Simulation summary

Q: What does r2SCAN+rVV10 give for K2YBiTe4 in P2/m, #10?
A: The b-axis hole effective mass is 0.38 m0, the effective mass of holes at 6° to the a-axis is 2.3 m0 and the hole effective mass at 6° from the c* axis is 4.7 m0.

Q: What does r2SCAN give for Ge3As4 in P-43m (remark: signs depend on the cell's orientation)?
A: The piezoelectric tensor component e14 is 0.37 C/m2.

Q: What does LDA give for 2H-zinc(II) selenide (+3% uniaxial strain parallel to [11-20])?
A: The volume is 22.1 A^3/atom.
Experimentally, unstrained ZnSe (P63mc) has a volume of 22.39 Å³/atom (diffraction).

Task: estimate the r2SCAN with spin–orbit coupling result for Ni6RhCu in Fmmm.
Answer: magnetization due to electron spin 0.69 T

Task: estimate the r2SCAN result for MgCuAu2 in Fm-3m.
Answer: ΔEf -0.34 eV per atom

Q: What does r2SCAN give for Mn3VS6 in R3, #146?
A: The stiffness coefficient c11 is 139 GPa, the stiffness coefficient c12 is 71.1 GPa, the stiffness coefficient c13 is 63.4 GPa, the stiffness coefficient c33 is 136 GPa, the stiffness coefficient c44 is 41.4 GPa and the stiffness coefficient c14 is -2.0 GPa.

Task: estimate the r2SCAN result for La12MgCo6 in Im-3, #204.
Answer: EFG asymmetry parameter η at the Co site 0.02, Co quadrupolar coupling constant CQ (absolute value) 37.0 MHz and highest Co NQR frequency 7.92 MHz

Task: estimate the r2SCAN result for bromine on the oxygen site (next to 2 Si) in Bi2Si3O9 in P6_3/m, #176 (substitution level 1/18).
Answer: substitutional energy 6.81 eV

Q: What does r2SCAN give for Bi2Pd(SeO3)4 in P2_1/c, #14?
A: The rigidity modulus is 21.6 GPa, the elastic modulus is 55.2 GPa, the Poisson's ratio σ is 0.28, the density is 5.71 g cm⁻³, the bulk modulus is 38.3 GPa and the universal anisotropy index (5G_V/GR + KV/KR − 6) is 1.6.

Task: estimate the r2SCAN result for L12 Ni3Sn in Pm-3m, #221.
Answer: volume 12.5 A^3/atom
Experiment gives Ni3Sn (Pm-3m) a volume of 13.03 Å³/atom (diffraction).

Task: estimate the HSE06+D3 result for C16H11BrO in P2_1/c, #14.
Answer: theoretical minimum vertical band gap 2.760 eV and directionally averaged hole effective mass (harmonic mean) 4.395 m0

Q: What does HSE06 give for amorphous Ge16Sb13Te36.9Se34.1 (remark: a learned potential made the glass)?
A: The theoretical bandgap energy with band tails omitted is 1.673 eV.